{"formula": "Ga3Al3Sb4As2", "sg": "P3m1", "xc": "PBEsol", "atomic volume [Å³ per atom]": 26.7}
{"formula": "Ag7Au3Ga", "sg": "P3m1", "xc": "r2SCAN", "atomic volume [Å³ per atom]": 18.1}
{"formula": "VCoRuIr", "sg": "Pmmm", "xc": "r2SCAN", "atomic volume [Å³ per atom]": 12.8}
{"formula": "MoReGaC", "sg": "P-3m1", "xc": "PBEsol", "atomic volume [Å³ per atom]": 12.7}
{"formula": "TiVW6", "sg": "P4/mmm", "xc": "PET-MAD-S 1.6 (machine-learned potential)", "atomic volume [Å³ per atom]": 15.6}
{"formula": "Mo(Se0.9715O0.0285)2", "sg": "R3m", "case": "random mixed crystal", "xc": "r2SCAN+rVV10", "atomic volume [Å³ per atom]": 20.5}
{"formula": "Fe4ZnAl", "sg": "Cmcm", "xc": "r2SCAN", "atomic volume [Å³ per atom]": 12.3}
{"formula": "Tl2Bi2SnO6", "sg": "P-3", "xc": "r2SCAN+rVV10", "atomic volume [Å³ per atom]": 19.0}
{"formula": "Sr12Co5MnGa6As6O18", "sg": "C222", "xc": "r2SCAN", "atomic volume [Å³ per atom]": 15.2}
{"formula": "LaIrP", "sg": "I41md", "xc": "r2SCAN", "atomic volume [Å³ per atom]": 20.6}
{"formula": "Cu3Te2", "sg": "P21/m", "xc": "r2SCAN", "atomic volume [Å³ per atom]": 19.9}
{"formula": "Bi3ScS6", "sg": "P21/m", "xc": "r2SCAN+rVV10", "atomic volume [Å³ per atom]": 24.1}
{"formula": "LaBO3", "sg": "Pnma", "xc": "HSE06+D3", "atomic volume [Å³ per atom]": 12.0, "expt.": "volume = 12.39 Å³/atom (296 K, diffraction)"}
{"formula": "Zr2CrNi9", "sg": "P4/mmm", "xc": "r2SCAN", "atomic volume [Å³ per atom]": 12.2}
{"formula": "ZrW3Si2", "sg": "Fmm2", "xc": "PBEsol", "atomic volume [Å³ per atom]": 15.3}
{"formula": "Ge3Si", "sg": "P3m1", "xc": "r2SCAN", "atomic volume [Å³ per atom]": 22.0}